Ba5Br2O9Ru2 (P63/mmc), at 600 K
functional: DFT-r2SCAN
lattice thermal conductivity: 0.75 W/(m K)
isotopically pure lattice thermal conductivity: 0.75 W/(m K)
lattice thermal conductivity in 100 nm grains: 0.70 W/(m K)
lattice thermal diffusivity: 0.40 mm²/s
isochoric heat capacity: 1.86 MJ/(m³ K)
heat capacity weighted anharmonic linewidth percent of frequency: 6.6

K2SrFeO4 (I-4)
functional: r2SCAN+U
energy above hull: 66 meV/atom
density: 3.44 g/cm³

GaAlNAs (Cm), neutral Al vacancy (next to 3 N), 36-atom cell
functional: DFT-PBEsol
remark: doubtful: the result may have an error that comes from the set-up or the analysis
mean outward shift of the defect site's first shell of neighbours: 0.379 Å

zirconium nitride/H-terminated diamond(111)
functional: DFT-r2SCAN
interface energy: 0.80 J/m²

K2TlVSe4 (I-42m), -1% uniaxial strain along [001]
functional: DFT-r2SCAN
lowest optical phonon at the zone centre (negative if imaginary): 41.35 cm⁻¹

ordered RuAl0.75In2.25 (P1)
functional: DFT-PBEsol
lowest optical phonon at the zone centre (negative if imaginary): 45.24 cm⁻¹

B10Co64Fe26 glass
functional: DFT-r2SCAN
remark: a learned potential made the glass; some cells are partly ordered; this method failed its lab check
vibrational thermal conductivity at 300 K: 1 W/(m K)

NiSi3Sr (I4mm)
functional: DFT-r2SCAN
electrons per atom (filled shells, Ni 3d): 8.9
band centre from the Fermi level (filled shells, Ni 3d): -2.47 eV
electrons per atom (filled shells, Si 3p): 3.0
band centre from the Fermi level (filled shells, Si 3p): -3.67 eV

CaNO2Ta (Pmc21)
functional: HSE06+D3
computed least direct gap: 2.66 eV
measured: CaNO2Ta (orthorhombic perovskite, Pnma): band gap 2.4 eV (powder, diffuse reflectance)

TlGaI4 (P21/c)
functional: DFT-r2SCAN
r2SCAN gap without the coupling: 2.84 eV

Li2Rb2Se4Th (C2/m)
functional: r2SCAN+rVV10
electron density of states mass: 1.8 m_e
effective density of conduction states at 300 K: 6.1e+19 per cm³
distance to the next conduction band: 0.79 eV
hole mass: 2.6 m_e
hole density of states mass: 6.0 m_e
effective density of valence states at 300 K: 3.7e+20 per cm³

Al2MnO4 spinel
functional: DFT (LDA)
formation energy: -2.81 eV/atom
measured: formation enthalpy -2104.6 kJ/mol (298 K)